First-principles data

## orthorhombic C5H6AgN3O2 (Fdd2)
r2SCAN+rVV10 results
silver electric field gradient (V$_{zz}$): -18.8 ×10²¹ V/m²
EFG asymmetry parameter η at the Ag site: 0.18

## Ba2Rh12Si7 (P-6)
DFT-r2SCAN results
ρλ figure of merit along the worst transport axis: 41.4 ×10⁻¹⁶ Ω m²

## Nb2V5Mo4 (P-1)
DFT-r2SCAN results
Nb 4d projected DOS at the Fermi level (states/eV per Nb atom): 0.71
V 3d projected DOS at the Fermi level (states/eV per V atom): 1.18
Mo 4d projected DOS at the Fermi level (states/eV per Mo atom): 0.49

## intermetallic Tb$_2$Ni$_2$In (Cmmm)
DFT-r2SCAN results
remark: metallic, and in good metals electrons carry most of the heat
bulk modulus divided by modulus of rigidity: 2.22
longitudinal elastic wave velocity (v$_l$): 3.88 km/s
shear wave velocity: 2.06 km/s
mean sound velocity v$_m$: 2.30 km/s
Debye temperature (Θ$_D$): 251 K
minimum lattice thermal conductivity: 0.60 W/mK

## GaGe$_2$Bi(110) surface (I$\bar{4}$2d), d$_{slab}$ = 4.2 Å
TM results
calculated band-gap energy: 0.00 eV

## Ni$_6$Ge$_2$Sb (P$\bar{6}$2m)
DFT-r2SCAN results
Ni 3d projected DOS at the Fermi level (states/eV per Ni atom): 0.32
Ge 4s projected DOS at the Fermi level (states/eV per Ge atom): 0.044
Ge 4p projected DOS at the Fermi level (states/eV per Ge atom): 0.21
Sb 5s projected DOS at the Fermi level (states/eV per Sb atom): 0.030
Sb 5p projected DOS at the Fermi level (states/eV per Sb atom): 0.20

## tetragonal Cu$_2$S, point defect Cl$_\text{S}$
DFT-HSE06 results
(+/0) thermodynamic transition level above the valence band edge: 1.57 eV
(+/0) thermodynamic transition level below the conduction band edge: 0.16 eV

## sodium manganese chromium oxide (Na$_3$MnCr$_3$O$_8$) (R$\bar{3}$m)
r2SCAN+U results
conduction-band density-of-states effective mass: 2.3 m₀
N$_C$ (300 K): 8.6e+19 per cm³
energy separation to the next conduction band of the same spin: 0.23 eV
hole effective mass m$_p$*: 5.5 m₀
hole density-of-states effective mass: 6.4 m₀
effective DOS N$_v$ (T = 300 K): 4.1e+20 per cm³

## P-3m1 CaO2H2(0001) on R-3 In6WO12(0001)
r2SCAN+rVV10 with HSE06 band edges results
VBO (film relative to the substrate): 0.570 eV
CBO (film relative to the substrate): 2.99 eV

## strontium platinum arsenide (Sr$_2$Pt$_4$As$_3$) (I$\bar{4}$m2)
DFT-r2SCAN results
shear modulus of elasticity: 23.8 GPa
Young's modulus: 66.7 GPa
lateral contraction ratio ν: 0.40
D$_{calc}$: 10.5 g/cm^3
bulk modulus: 110 GPa
universal anisotropy factor A$_U$: 5.7

## monoclinic CrHLaO5 (P2_1/c)
DFT-r2SCAN results
bulk elastic modulus: 74 GPa

## Be(H$_2$PO$_2$)$_2$ (P4$_1$2$_1$2), point defect V$_\text{H}$
DFT-HSE06 results
(+/-) thermodynamic transition level above the valence band edge: 4.05 eV
(+/-) thermodynamic transition level below the conduction band edge: 3.46 eV

## intermetallic RbAg$_2$Au$_3$ (P6/mmm)
DFT-r2SCAN results
bulk elastic modulus: 77 GPa

## Ge$_2$SeS (P2$_1$/m), point defect V$_\text{S}$
DD-RSH-CAM results
(2+/0) thermodynamic transition level above the valence band edge: 0.54 eV
(2+/0) thermodynamic transition level below the conduction band edge: 0.96 eV

## strontium palladium platinum silicide (Sr$_2$PdPt$_3$Si$_4$) (P$\bar{4}$m2)
DFT-r2SCAN results
absolute value of eQV_zz/h at the palladium nucleus: 102 MHz
Pd NQR frequency ν$_{NQR}$ (highest line): 30.5 MHz

## cubic Pb$_2$MgWO$_6$, conduction-band electrons
HSE06 + spin-orbit coupling results
(S²σ/τ)_max at T = 300 K subject to abs(S) ≥ 100 μV/K: 19 ×10¹⁰ W/(m K² s)

## ilmenite CdSnO$_3$ (R$\bar{3}$), point defect Ta$_\text{Cd}$, 1 out of 8
DFT-r2SCAN results
cell length a: 5.561 Å
unit-cell parameter c: 14.85 Å
average bond length at the dopant site (6 nearest neighbors): 2.029 Å
relative variation of the volume per atom: 1.141 %

## Ni2RuPdAl4 (R-3m)
DFT-r2SCAN results
ratio of absorption cross-section to particle volume for a small sphere suspended in water at wavelengths of 400 to 700 nm: 24 μm²/μm³
ratio of absorption cross-section to particle volume for a small sphere suspended in water at wavelengths of 700 to 1350 nm: 4.9 μm²/μm³

## Ba3MnSb2O9 (P-3m1)
r2SCAN+U results
formation energy: -2.48 eV per atom

## Ba2CuBi (Fm-3m), temperature: 300, bands: hse06, carriers: electrons, doping: 19
r2SCAN's bands fitted to HSE06's (with spin-orbit coupling) results
E$_g$ used (HSE06+SOC): 0.36 eV

## Tl$_2$BiAsTe$_4$ (P2/m)
r2SCAN + spin-orbit coupling results
electronic band gap at the r2SCAN+SOC level: 0.00 eV

## silver copper gold arsenide (Ag$_4$CuAu$_3$As$_4$) (I$\bar{4}$2m)
DFT-HSE06 results
lowest zone-centre optic mode frequency (negative when imaginary): 26.91 cm^-1

## sodium silver fluoride (NaAg$_4$F$_5$) (I4/m)
DFT-r2SCAN results
energy above the hull (EAH): 7 meV atom⁻¹
cohesive energy of the solid: 3.21 eV per atom
D$_{calc}$: 6.66 g/cm^3

## ZnO (000$\bar{1}$) contacted by Pt$_3$Ga
DFT-r2SCAN results
γ$_{int}$: 1.40 J m-2

## LaSb$_2$O (Pmn2$_1$)
DFT-r2SCAN results
D$_{calc}$: 6.32 g/cm^3
E$_{compound}$ − E$_{competing}$ phases: 121 meV atom⁻¹
cohesive energy of the solid: 4.70 eV per atom
density of states at the Fermi level: 0.31 per eV per atom

## barium cobalt oxide (Ba$_3$Co$_2$O$_9$) (R$\bar{3}$c)
DFT-r2SCAN results
D$_{calc}$: 5.94 g/cm^3
E$_{compound}$ − E$_{competing}$ phases: 111 meV atom⁻¹
cohesive energy of the solid: 4.74 eV per atom

## Na (100) [Im$\bar{3}$m] grown on KPrTe$_2$ (10$\bar{1}$4) [R$\bar{3}$m]
r2SCAN+rVV10 results
closest atomic contact across the interface: 3.05 Å
dipole-induced potential shift at the interface: -0.52 eV

## copper niobium sulfide (Cu$_3$NbS$_4$) (P$\bar{4}$3m), temperature: 300
Boltzmann equation in PET-MAD, on a structure that the potential relaxed and DFT didn't results
mean lattice thermal conductivity κ$_L$ at 300 K (BTE, machine learning potential): 3.67 W/mK
lattice thermal conductivity (LTC) along the highest-LTC direction, MLFF-based BTE, 300 K: 3.67 W/mK
min. principal κ$_L$ (300 K, BTE, MLIP): 3.67 W/mK
max-to-min anisotropy ratio of the phonon thermal conductivity at 300 K from BTE calculations with a machine-learned force field: 1.00
MLIP-BTE average κ$_{lat}$ at 300 K with no isotope scattering: 3.70 W/mK
average fractional linewidth Γ/ω at T = 300 K from the phonon BTE with an ML potential: 2.90 %
measured: thermal conductivity 2.71 W/(m K) (polycrystal, 323 K, laser flash)

## Ag$_2$SnTeSe$_2$ (Cmc2$_1$), conduction-band electrons
HSE06 + spin-orbit coupling results
Seebeck coefficient α for a doping density of 1e+18/cm³ at 300 K: -192 μV K⁻¹
Seebeck coefficient α for a doping density of 1e+19/cm³ at 300 K: -65 μV K⁻¹
Seebeck coefficient α for a doping density of 1e+20/cm³ at 300 K: -21 μV K⁻¹

## strontium copper gold arsenide (Sr$_2$CuAu$_3$As$_4$) (P$\bar{4}$m2)
DFT-r2SCAN results
absolute value of eQV_zz/h at the copper nucleus: 0.379 MHz
Cu NQR frequency ν$_{NQR}$ (highest line): 0.190 MHz

## Zn2Ge2Bi3As (C2)
SG4 results
mean atomic volume: 28.6 Å³/atom

## BaSr3Bi4O12 (P1), electrons
r2SCAN + spin-orbit coupling results
remark: The undoped crystal's own electrons and holes change the coefficient by 10 μV/K or more up to 10¹⁸ per cm³ at 600 K and up to 10¹⁹ at 900 K, and the second set's often at heavier doping and lower temperature too. Those values hang on the gap, and on giving electrons and holes the same relaxation time. r2SCAN usually makes a gap too narrow. HSE06 gives these bands a gap of 0.96 eV
(S²σ/τ)_max at T = 300 K subject to abs(S) ≥ 100 μV/K: 2.9 ×10¹⁰ W/(m K² s)
(S²σ/τ)_max at T = 600 K subject to abs(S) ≥ 100 μV/K: 20 ×10¹⁰ W/(m K² s)